First-principles data

CaBi2ZrS6 in Fdd2 / r²SCAN / calculated band gap: 2.22 eV
RhAsO4 in I4_1md / r2SCAN shifted to the HSE06 gap / calculated absorption edge offset above E_g: 1.04 eV / direct absorption edge (α = 10 μm⁻¹): 2.88 eV / direct absorption coefficient at 589 nm: 0.097 per μm / photovoltaic efficiency limit of a 0.5 μm film from direct optical transitions: 7.9 %
BaCu12Si6 in R-3m / r²SCAN / CIE L*: 78 / CIELAB red-green coordinate a*: -1 / CIELAB yellow-blue coordinate b*: 4 / chroma (C*_ab): 4
CoInTiS3 in P21/m / r2SCAN+rVV10 / vibrational Helmholtz energy A_vib at 50 K: 37 meV/atom / vibrational Helmholtz energy A_vib at 100 K: 33 meV/atom / vibrational Helmholtz energy A_vib at 200 K: 15 meV/atom / vibrational Helmholtz energy A_vib at 298 K: -13 meV/atom / vibrational Helmholtz energy A_vib at 600 K: -141 meV/atom / vibrational Helmholtz energy A_vib at 1000 K: -369 meV/atom
C4H14Br4N2Pb in P-1 / r2SCAN+rVV10 / average partial charge on nitrogen by Bader partitioning: -1.13 e / average partial charge on hydrogen by Bader partitioning: 0.23 e / average partial charge on lead by Bader partitioning: 1.19 e / average partial charge on carbon by Bader partitioning: 0.14 e / average partial charge on bromine by Bader partitioning: -0.68 e
Ba8Sr7Ca8EuMo8O48 in P1 / r²SCAN / density ρ: 5.41 g/cc / energy relative to competing phases: 10 meV/atom / cohesive energy E_c: 5.79 eV per atom
CsSeO2F in P2_1/m / r2SCAN+rVV10 / effective mass of holes at an angle of 26° to [101]: 3.2 mₑ / effective mass of holes at an angle of 2° to [10−1]: 4.7 mₑ / hole effective mass along [010]: 8.5 mₑ
LaBi2O4Se in P4/mmm / r²SCAN / local magnetic moment on O: 0.04 μB / local magnetic moment on Se: 0.74 μB
HgCd2S3 in Cmc21 / r2SCAN+rVV10 / vibrational Helmholtz energy A_vib at 50 K: 29 meV/atom / vibrational Helmholtz energy A_vib at 100 K: 22 meV/atom / vibrational Helmholtz energy A_vib at 200 K: -3 meV/atom / vibrational Helmholtz energy A_vib at 298 K: -38 meV/atom / vibrational Helmholtz energy A_vib at 600 K: -190 meV/atom / vibrational Helmholtz energy A_vib at 1000 K: -450 meV/atom
ScPdGa in Pnma / PBEsol+DMFT / largest persistent d-electron local moment in the paramagnet: 0.000 μB / maximum equal-time d-shell moment: 0.772 μB / quasiparticle mass enhancement 1/Z: 1.006
MoRuZn in I4mm / r²SCAN / average partial charge on molybdenum by Bader partitioning: 0.51 e / average partial charge on ruthenium by Bader partitioning: -0.57 e / average partial charge on zinc by Bader partitioning: 0.06 e
AgBiCr2O8 in I-4 / r²SCAN / number of electrons in occupied 3d states per Cr atom: 3.9 / occupied Cr 3d band center relative to the valence band maximum: -4.37 eV / number of electrons in occupied 2p states per O atom: 4.7 / occupied O 2p band center relative to the valence band maximum: -3.04 eV
TiMo2SiC4 in P3m1 / GGA-PBEsol (remark: without LO-TO splitting) / ω_max(Γ): 772 cm-1
Na2MoBr6 in R-3, -1.5% uniaxial strain along [11-20] / PBEsol+SOC / electronic DOS in a window of about ±0.2 eV centered on the Fermi energy: 0.595 states/eV per atom / maximum site-projected spin moment: 1.685 μB / maximum absolute site-resolved orbital moment m_orb: 0.152 μB
Mg2MnReN4 in I-42m / r²SCAN / density of states at the Fermi level with spin-orbit coupling: 0.27 per eV per atom
C2H12F6N2Si in C2/c / r2SCAN+rVV10 / hole effective mass along [010]: 37 mₑ / effective mass of holes at an angle of 17° to [10−1]: 40 mₑ
SrScBi2 in R-3m / r2SCAN+rVV10 / volume per atom: 32.3 Å³/atom
tetragonal indium bismuthide (001)/rhombohedral Ge4As2Te7(0001) / r2SCAN+rVV10 (remark: this method failed a lab check: work of separation) / interfacial work of separation: 0.34 J/m^2
ZrMo3Fe8 in P3m1 / r²SCAN / plasma frequency ω_p: 2.34 eV / √⟨v_F²⟩: 2.17 ×10⁵ m/s / bulk resistivity × electron mean free path: 21.2 ×10⁻¹⁶ Ω m² / degree of transport spin polarisation: -29 %
Sr2Ag3ZnSn4 in P-4m2 / r²SCAN / G: 16.9 GPa / Young modulus: 46.1 GPa / Poisson ratio: 0.36 / density ρ: 6.86 g/cc / bulk modulus B: 56.3 GPa
P63/mmc Zn(0001) on Pm-3m TiRu(110), fit 3 / r2SCAN+rVV10 / interfacial work of separation: 2.99 J/m^2 / minimum interfacial distance: 2.53 Å / ΔΦ (Zn relative to TiRu): -0.361 eV
LiMg2Ga in Fm-3m / HSE06 with spin–orbit coupling / intrinsic carrier density at 300 K: 1.2e+21 per cm³ / intrinsic carrier density at 600 K: 1.2e+21 per cm³ / intrinsic carrier density at 900 K: 1.3e+21 per cm³
KTlPdCl3Br in Pm / GGA-PBEsol / bulk modulus B: 15 GPa
Ca2Bi2O5 in P-1, negative charge carriers (e⁻) / HSE06 / Seebeck coefficient (1e+18 cm⁻³ doping, 600 K): -670 uV/K / Seebeck coefficient (1e+19 cm⁻³ doping, 600 K): -472 uV/K / Seebeck coefficient (1e+20 cm⁻³ doping, 600 K): -272 uV/K / Seebeck coefficient (1e+21 cm⁻³ doping, 600 K): -54 uV/K
Ho5Ni2Sb in I4/mcm / r²SCAN / N(E_F): 0.76 per eV per atom
Ag4Zn5Ga in P4/mmm / r²SCAN / nearest-neighbour bond length d(Ag–Zn): 2.76 Å / nearest-neighbour bond length d(Zn–Ga): 2.80 Å
PdO2 in R-3m, calculated at 600 K / r2SCAN+rVV10 / median heat-carrier speed in the least thermally conductive direction: 1.2 km/s / median relaxation time τ of the heat carriers in the most thermally resistive direction: 21 ps
MgPtZn4 in F-43m / r²SCAN / N_5d(E_F) of Pt in states/(eV·Pt atom): 0.11 / N_3d(E_F) of Zn in states/(eV·Zn atom): 0.002
NiAgZn4 in C2/m / r²SCAN / calculated band gap: 0.00 eV
SrHfO3 in Pnma / HSE06 / 300 K lattice thermal conductivity (LTC) along a from the Peierls–Boltzmann equation using HSE06: 4.48 W/mK / κ_lat along the b axis at 300 K from the phonon Boltzmann equation in HSE06: 4.45 W/mK / BTE-predicted c-direction phonon thermal conductivity κ_ph at 300 K in HSE06: 4.33 W/mK / phonon mean-free-path at a normalised accumulated thermal conductivity of 0.5 at 300 K (Peierls–Boltzmann equation, HSE06): 16.3 nm / average isotopically pure lattice thermal conductivity at 300 K (BTE, HSE06): 4.44 W/mK / 4-phonon scattering normalised by total scattering for heat-transporting modes at 300 K (phonon Boltzmann equation, HSE06 hybrid DFT): 10.5 %; vs experimental value: thermal conductivity = 4.54 W/(m K) (orthorhombic perovskite, ceramic, 298 K, 91% dense, laser flash), thermal conductivity = 5.125 W/(m K) (polycrystal, 300 K)
NiO in Fm-3m / HSEsol / lattice constant a: 4.128 Å; vs experimental value: a = 4.177 Å (fcc)
La3HfPd12 in P4/mmm / r²SCAN / nearest-neighbour bond length d(Hf–Pd): 2.79 Å / first-neighbor distance r(Pd–Pd): 2.79 Å / nearest-neighbour bond length d(La–Pd): 2.93 Å